Simulation summary

Within r²SCAN+D4, Cd2FeRu(P2O7)2 (P-1) is found to have a shear modulus of 38 GPa and a Young's modulus of 100 GPa.

CaPd6Si4 (P-6m2) was studied in r2SCAN, where its shear modulus equals 53.1 GPa, its Young's modulus equals 143 GPa, its Poisson ratio equals 0.35, its density equals 7.79 g/cm³, its hydrostatic bulk modulus equals 161 GPa and its universal anisotropy index equals 0.29.

orthorhombic Ta3FeB7 (Cmcm, No. 63) was studied in r2SCAN, where its shear modulus equals 216 GPa, its Young's modulus equals 526 GPa, its Poisson ratio equals 0.22, its density equals 11.4 g/cm³, its hydrostatic bulk modulus equals 314 GPa and its universal anisotropy index equals 0.01.

Within r²SCAN+U, monoclinic Ca2NiTaO6 (P21/m, No. 11) is found to have a shear modulus of 64.4 GPa, a Young's modulus of 170 GPa, a Poisson ratio of 0.32, a density of 6.02 g/cm³, a hydrostatic bulk modulus of 160 GPa and a universal anisotropy index of 1.8.

Within r2SCAN, tetragonal Sc5AsP4 (I4/m, No. 87) is found to have a shear modulus of 67.4 GPa, a Young's modulus of 165 GPa, a Poisson ratio of 0.23, a density of 3.67 g/cm³, a hydrostatic bulk modulus of 100 GPa and a universal anisotropy index of 0.32.

Within r2SCAN, PdAg9Au2 (P4/mmm) is found to have a shear modulus of 34.2 GPa, a Young's modulus of 93.5 GPa, a Poisson ratio of 0.37, a density of 11.9 g/cm³, a hydrostatic bulk modulus of 117 GPa and a universal anisotropy index of 1.2.

YbPo (Fm-3m) was studied in r2SCAN, where its shear modulus equals 26 GPa and its Young's modulus equals 63 GPa.

Within r2SCAN, cubic YRh2Al (Fm-3m, No. 225) is found to have a shear modulus of 56.1 GPa, a Young's modulus of 150 GPa, a Poisson ratio of 0.34, a density of 8.08 g/cm³, a hydrostatic bulk modulus of 152 GPa and a universal anisotropy index of 0.32.

Within r²SCAN+rVV10, triclinic MnGa3(NO2)4(NO3)16 (P1, No. 1) is found to have a shear modulus of 8 GPa and a Young's modulus of 21 GPa.

rhombohedral La3ZrAl8 (R3m, No. 160) was studied in r2SCAN, where its shear modulus equals 52.5 GPa, its Young's modulus equals 129 GPa, its Poisson ratio equals 0.23, its density equals 4.72 g/cm³, its hydrostatic bulk modulus equals 78.9 GPa and its universal anisotropy index equals 0.19.

Pa3Al (Pm-3m) was studied in r2SCAN, where its shear modulus equals 52 GPa and its Young's modulus equals 134 GPa.

monoclinic La2ScIn2 (C2/m, No. 12) was studied in r2SCAN, where its shear modulus equals 24.3 GPa, its Young's modulus equals 62.7 GPa, its Poisson ratio equals 0.29, its density equals 5.86 g/cm³, its hydrostatic bulk modulus equals 48.4 GPa and its universal anisotropy index equals 1.0.

Within r2SCAN, Zr3Mn4Si4 (Immm) is found to have a shear modulus of 98 GPa and a Young's modulus of 234 GPa.

rhombohedral Co8TaSe18 (R-3m, No. 166) was studied in r²SCAN+rVV10, where its shear modulus equals 24 GPa and its Young's modulus equals 64 GPa.

MoP2 (Cmc21) was studied in r2SCAN, where its shear modulus equals 135 GPa, its Young's modulus equals 325 GPa, its Poisson ratio equals 0.20, its density equals 5.92 g/cm³, its hydrostatic bulk modulus equals 181 GPa and its universal anisotropy index equals 0.13. Experiment gives it a bulk modulus of 238 GPa (equation-of-state fit to compression data).

orthorhombic B14Se5 (Cmcm, No. 63) was studied in r²SCAN+rVV10, where its shear modulus equals 52 GPa and its Young's modulus equals 131 GPa.